Calculated properties

When CrHfO5 [P41212] is calculated with PET-MAD, harmonic, on a structure that the potential relaxed and DFT didn't, the edge ratio ν$_{high}$/ν$_{low}$ of the lowest-lying vibrational band gap predicted by an ML potential (1 for a gapless spectrum) is 1.22, the E$_{ZP}$ (ML potential) is 76.2 meV atom⁻¹ and the MLIP vibrational entropy S$_{vib}$ at 298 K is 133.7 J/(mol K).
We ran PET-MAD, harmonic, on a structure that the potential relaxed and DFT didn't on N2 O1 Sr4 [Fd$\bar{3}$m] and found that its edge ratio ν$_{high}$/ν$_{low}$ of the lowest-lying vibrational band gap predicted by an ML potential (1 for a gapless spectrum) is 1.04, its E$_{ZP}$ (ML potential) is 38.8 meV atom⁻¹ and its MLIP vibrational entropy S$_{vib}$ at 298 K is 207.9 J/(mol K).
When Ag1 Si1 Te2 [P$\bar{1}$] is calculated with PET-MAD, harmonic, on a structure that the potential relaxed and DFT didn't, the edge ratio ν$_{high}$/ν$_{low}$ of the lowest-lying vibrational band gap predicted by an ML potential (1 for a gapless spectrum) is 1.49, the E$_{ZP}$ (ML potential) is 27.4 meV atom⁻¹ and the MLIP vibrational entropy S$_{vib}$ at 298 K is 169.6 J/(mol K).
We ran a learned potential, harmonic, on a structure that the potential relaxed and DFT didn't on SiO2 [R-3c] and found that its edge ratio ν$_{high}$/ν$_{low}$ of the lowest-lying vibrational band gap predicted by an ML potential (1 for a gapless spectrum) is 1.25, its E$_{ZP}$ (ML potential) is 107.2 meV atom⁻¹ and its MLIP vibrational entropy S$_{vib}$ at 298 K is 38.1 J/(mol K). As measured, SiO2 (cristobalite) has a standard entropy of 42.7 J/(mol K) (298 K).
When Au [Cmcm] is calculated with a learned potential, harmonic, on a structure that the potential relaxed and DFT didn't, the edge ratio ν$_{high}$/ν$_{low}$ of the lowest-lying vibrational band gap predicted by an ML potential (1 for a gapless spectrum) is 1, the E$_{ZP}$ (ML potential) is 17.8 meV atom⁻¹ and the MLIP vibrational entropy S$_{vib}$ at 298 K is 46.6 J/(mol K). In the lab, Au (Fm-3m) shows a standard entropy of 11.4 cal/(mol K) (298 K, third-law calorimetry).
When Ga1 O4 Y1 Zn1 [Pnma] is calculated with PET-MAD, harmonic, on a structure that the potential relaxed and DFT didn't, the edge ratio ν$_{high}$/ν$_{low}$ of the lowest-lying vibrational band gap predicted by an ML potential (1 for a gapless spectrum) is 1.05, the E$_{ZP}$ (ML potential) is 60.7 meV atom⁻¹ and the MLIP vibrational entropy S$_{vib}$ at 298 K is 148.4 J/(mol K).
When Ca3AsN [Pnma] is calculated with a learned potential, harmonic, on a structure that the potential relaxed and DFT didn't, the edge ratio ν$_{high}$/ν$_{low}$ of the lowest-lying vibrational band gap predicted by an ML potential (1 for a gapless spectrum) is 1.02, the E$_{ZP}$ (ML potential) is 40.9 meV atom⁻¹ and the MLIP vibrational entropy S$_{vib}$ at 298 K is 145.5 J/(mol K).
We ran PET-MAD, harmonic, on a structure that the potential relaxed and DFT didn't on Cu4 O4 S1 Te1 [P4/n] and found that its edge ratio ν$_{high}$/ν$_{low}$ of the lowest-lying vibrational band gap predicted by an ML potential (1 for a gapless spectrum) is 1.06, its E$_{ZP}$ (ML potential) is 61.2 meV atom⁻¹ and its MLIP vibrational entropy S$_{vib}$ at 298 K is 290 J/(mol K).
When Cu1 O6 Sc3 [P$\bar{1}$] is calculated with PET-MAD, harmonic, on a structure that the potential relaxed and DFT didn't, the edge ratio ν$_{high}$/ν$_{low}$ of the lowest-lying vibrational band gap predicted by an ML potential (1 for a gapless spectrum) is 1, the E$_{ZP}$ (ML potential) is 69.0 meV atom⁻¹ and the MLIP vibrational entropy S$_{vib}$ at 298 K is 167 J/(mol K).
We ran a learned potential, harmonic, on a structure that the potential relaxed and DFT didn't on MgAl3NOF12 [R3m] and found that its edge ratio ν$_{high}$/ν$_{low}$ of the lowest-lying vibrational band gap predicted by an ML potential (1 for a gapless spectrum) is 3.01, its E$_{ZP}$ (ML potential) is 72.0 meV atom⁻¹ and its MLIP vibrational entropy S$_{vib}$ at 298 K is 362 J/(mol K).
We ran a learned potential, harmonic, on a structure that the potential relaxed and DFT didn't on Li1 S3 Zr2 [P3$_{1}$] and found that its edge ratio ν$_{high}$/ν$_{low}$ of the lowest-lying vibrational band gap predicted by an ML potential (1 for a gapless spectrum) is 1.14, its E$_{ZP}$ (ML potential) is 47.4 meV atom⁻¹ and its MLIP vibrational entropy S$_{vib}$ at 298 K is 139.8 J/(mol K).
When In3 Ni2 Sc4 Si1 [Amm2] is calculated with PET-OMat, harmonic, on a structure that the potential relaxed and DFT didn't, the edge ratio ν$_{high}$/ν$_{low}$ of the lowest-lying vibrational band gap predicted by an ML potential (1 for a gapless spectrum) is 1.06, the E$_{ZP}$ (ML potential) is 30.0 meV atom⁻¹ and the MLIP vibrational entropy S$_{vib}$ at 298 K is 349 J/(mol K).
We ran a learned potential, harmonic, on a structure that the potential relaxed and DFT didn't on Ba1 H1 Lu1 O2 [P3$_{1}$] and found that its edge ratio ν$_{high}$/ν$_{low}$ of the lowest-lying vibrational band gap predicted by an ML potential (1 for a gapless spectrum) is 1.22, its E$_{ZP}$ (ML potential) is 68.7 meV atom⁻¹ and its MLIP vibrational entropy S$_{vib}$ at 298 K is 127.5 J/(mol K).
When Cr1 Ga1 Mo1 Te4 [P3m1] is calculated with PET-OMat, harmonic, on a structure that the potential relaxed and DFT didn't, the edge ratio ν$_{high}$/ν$_{low}$ of the lowest-lying vibrational band gap predicted by an ML potential (1 for a gapless spectrum) is 1.04, the E$_{ZP}$ (ML potential) is 25.2 meV atom⁻¹ and the MLIP vibrational entropy S$_{vib}$ at 298 K is 276.5 J/(mol K).
We ran PET-MAD, harmonic, on a structure that the potential relaxed and DFT didn't on Ag1 Bi2 O6 Sb1 [Pbcn] and found that its edge ratio ν$_{high}$/ν$_{low}$ of the lowest-lying vibrational band gap predicted by an ML potential (1 for a gapless spectrum) is 1, its E$_{ZP}$ (ML potential) is 54.5 meV atom⁻¹ and its MLIP vibrational entropy S$_{vib}$ at 298 K is 270 J/(mol K).
When Mo2Si [I4/mcm] is calculated with a learned potential, harmonic, on a structure that the potential relaxed and DFT didn't, the edge ratio ν$_{high}$/ν$_{low}$ of the lowest-lying vibrational band gap predicted by an ML potential (1 for a gapless spectrum) is 1.2, the E$_{ZP}$ (ML potential) is 46.5 meV atom⁻¹ and the MLIP vibrational entropy S$_{vib}$ at 298 K is 74.1 J/(mol K).
When Lu2 O7 Sn2 [Fd$\bar{3}$m] (element: Lu) is calculated with a learned potential, harmonic, on a structure that the potential relaxed and DFT didn't, the edge ratio ν$_{high}$/ν$_{low}$ of the lowest-lying vibrational band gap predicted by an ML potential (1 for a gapless spectrum) is 1.04, the E$_{ZP}$ (ML potential) is 66.0 meV atom⁻¹, the MLIP vibrational entropy S$_{vib}$ at 298 K is 226 J/(mol K), the MLIP-predicted mean lutetium phonon frequency is 117 cm⁻¹ and the rms displacement of Lu along one axis at 298 K from a machine-learned potential is 0.071 angstrom. As measured, Lu2 O7 Sn2 (Fd-3m) has a standard entropy of 229.8 J/(mol K) (powder, 298.15 K, adiabatic calorimetry from 8 K).
We ran PET-MAD, harmonic, on a structure that the potential relaxed and DFT didn't on CuAl2SiTe6 [C2] and found that its edge ratio ν$_{high}$/ν$_{low}$ of the lowest-lying vibrational band gap predicted by an ML potential (1 for a gapless spectrum) is 1.48, its E$_{ZP}$ (ML potential) is 29.6 meV atom⁻¹ and its MLIP vibrational entropy S$_{vib}$ at 298 K is 386 J/(mol K).
We ran PET-OMat, harmonic, on a structure that the potential relaxed and DFT didn't on Cr1 O6 Sc2 Zn1 [P$\bar{1}$] and found that its edge ratio ν$_{high}$/ν$_{low}$ of the lowest-lying vibrational band gap predicted by an ML potential (1 for a gapless spectrum) is 1, its E$_{ZP}$ (ML potential) is 64.3 meV atom⁻¹ and its MLIP vibrational entropy S$_{vib}$ at 298 K is 186 J/(mol K).
When Ag [C222$_{1}$] is calculated with a learned potential, harmonic, on a structure that the potential relaxed and DFT didn't, the edge ratio ν$_{high}$/ν$_{low}$ of the lowest-lying vibrational band gap predicted by an ML potential (1 for a gapless spectrum) is 1, the E$_{ZP}$ (ML potential) is 21.1 meV atom⁻¹ and the MLIP vibrational entropy S$_{vib}$ at 298 K is 42.2 J/(mol K). As measured, Ag (native silver, Fm-3m) has a standard entropy of 42.55 J/(mol K) (298 K).
We ran a learned potential, harmonic, on a structure that the potential relaxed and DFT didn't on O8 Si1 Zr3 [I$\bar{4}$2m] and found that its edge ratio ν$_{high}$/ν$_{low}$ of the lowest-lying vibrational band gap predicted by an ML potential (1 for a gapless spectrum) is 1.03, its E$_{ZP}$ (ML potential) is 80.7 meV atom⁻¹ and its MLIP vibrational entropy S$_{vib}$ at 298 K is 184 J/(mol K).
When YGeO3 [C2/m] is calculated with PET-MAD, harmonic, on a structure that the potential relaxed and DFT didn't, the edge ratio ν$_{high}$/ν$_{low}$ of the lowest-lying vibrational band gap predicted by an ML potential (1 for a gapless spectrum) is 1.2, the E$_{ZP}$ (ML potential) is 64.0 meV atom⁻¹ and the MLIP vibrational entropy S$_{vib}$ at 298 K is 102.5 J/(mol K).
When Al2 Ba2 Te5 [Pbca] is calculated with PET-MAD, harmonic, on a structure that the potential relaxed and DFT didn't, the edge ratio ν$_{high}$/ν$_{low}$ of the lowest-lying vibrational band gap predicted by an ML potential (1 for a gapless spectrum) is 1.65, the E$_{ZP}$ (ML potential) is 24.0 meV atom⁻¹ and the MLIP vibrational entropy S$_{vib}$ at 298 K is 391.5 J/(mol K).
We ran PET-MAD, harmonic, on a structure that the potential relaxed and DFT didn't on Ca1 Ga1 Sb2 [Pmc2$_{1}$] and found that its edge ratio ν$_{high}$/ν$_{low}$ of the lowest-lying vibrational band gap predicted by an ML potential (1 for a gapless spectrum) is 1, its E$_{ZP}$ (ML potential) is 24.1 meV atom⁻¹ and its MLIP vibrational entropy S$_{vib}$ at 298 K is 160.4 J/(mol K).
We ran PET-MAD, harmonic, on a structure that the potential relaxed and DFT didn't on Ba1 Se6 Sn1 Y2 [C2/m] and found that its edge ratio ν$_{high}$/ν$_{low}$ of the lowest-lying vibrational band gap predicted by an ML potential (1 for a gapless spectrum) is 1.1, its E$_{ZP}$ (ML potential) is 23.7 meV atom⁻¹ and its MLIP vibrational entropy S$_{vib}$ at 298 K is 396 J/(mol K).
We ran PET-MAD, harmonic, on a structure that the potential relaxed and DFT didn't on BaPdAl2O5 [Cmcm] and found that its edge ratio ν$_{high}$/ν$_{low}$ of the lowest-lying vibrational band gap predicted by an ML potential (1 for a gapless spectrum) is 1.15, its E$_{ZP}$ (ML potential) is 73.2 meV atom⁻¹ and its MLIP vibrational entropy S$_{vib}$ at 298 K is 171.9 J/(mol K).
When Cu2 Ta3 [I4/mmm] is calculated with a learned potential, harmonic, on a structure that the potential relaxed and DFT didn't, the edge ratio ν$_{high}$/ν$_{low}$ of the lowest-lying vibrational band gap predicted by an ML potential (1 for a gapless spectrum) is 1, the E$_{ZP}$ (ML potential) is 27.1 meV atom⁻¹ and the MLIP vibrational entropy S$_{vib}$ at 298 K is 178.5 J/(mol K).
We ran PET-OMat, harmonic, on a structure that the potential relaxed and DFT didn't on Co3 O5 Te1 [P$\bar{1}$] and found that its edge ratio ν$_{high}$/ν$_{low}$ of the lowest-lying vibrational band gap predicted by an ML potential (1 for a gapless spectrum) is 1.02, its E$_{ZP}$ (ML potential) is 54.2 meV atom⁻¹ and its MLIP vibrational entropy S$_{vib}$ at 298 K is 210.6 J/(mol K).
We ran a learned potential, harmonic, on a structure that the potential relaxed and DFT didn't on Br2 Cl1 Cs1 Pb1 [Cmcm] (element: Cl) and found that its edge ratio ν$_{high}$/ν$_{low}$ of the lowest-lying vibrational band gap predicted by an ML potential (1 for a gapless spectrum) is 1, its E$_{ZP}$ (ML potential) is 14.9 meV atom⁻¹, its MLIP vibrational entropy S$_{vib}$ at 298 K is 260.5 J/(mol K), its MLIP-predicted mean chlorine phonon frequency is 118 cm⁻¹ and its rms displacement of Cl along one axis at 298 K from a machine-learned potential is 0.187 angstrom.
When Ge2 In1 Ni3 [P6/mmm] (element: In) is calculated with a learned potential, harmonic, on a structure that the potential relaxed and DFT didn't, the edge ratio ν$_{high}$/ν$_{low}$ of the lowest-lying vibrational band gap predicted by an ML potential (1 for a gapless spectrum) is 1, the E$_{ZP}$ (ML potential) is 32.4 meV atom⁻¹, the MLIP vibrational entropy S$_{vib}$ at 298 K is 195.0 J/(mol K), the MLIP-predicted mean indium phonon frequency is 128 cm⁻¹ and the rms displacement of In along one axis at 298 K from a machine-learned potential is 0.088 angstrom.
We ran a learned potential, harmonic, on a structure that the potential relaxed and DFT didn't on Al2TeO6 [P42/mnm] and found that its edge ratio ν$_{high}$/ν$_{low}$ of the lowest-lying vibrational band gap predicted by an ML potential (1 for a gapless spectrum) is 1.01, its E$_{ZP}$ (ML potential) is 91.3 meV atom⁻¹ and its MLIP vibrational entropy S$_{vib}$ at 298 K is 105.3 J/(mol K).
When Bi7 Fe1 Sb24 Se48 [Cm] (element: Fe) is calculated with a learned potential, harmonic, on a structure that the potential relaxed and DFT didn't, the edge ratio ν$_{high}$/ν$_{low}$ of the lowest-lying vibrational band gap predicted by an ML potential (1 for a gapless spectrum) is 1.13, the E$_{ZP}$ (ML potential) is 20.8 meV atom⁻¹, the MLIP vibrational entropy S$_{vib}$ at 298 K is 3560 J/(mol K) and the MLIP-predicted mean iron phonon frequency is 163 cm⁻¹.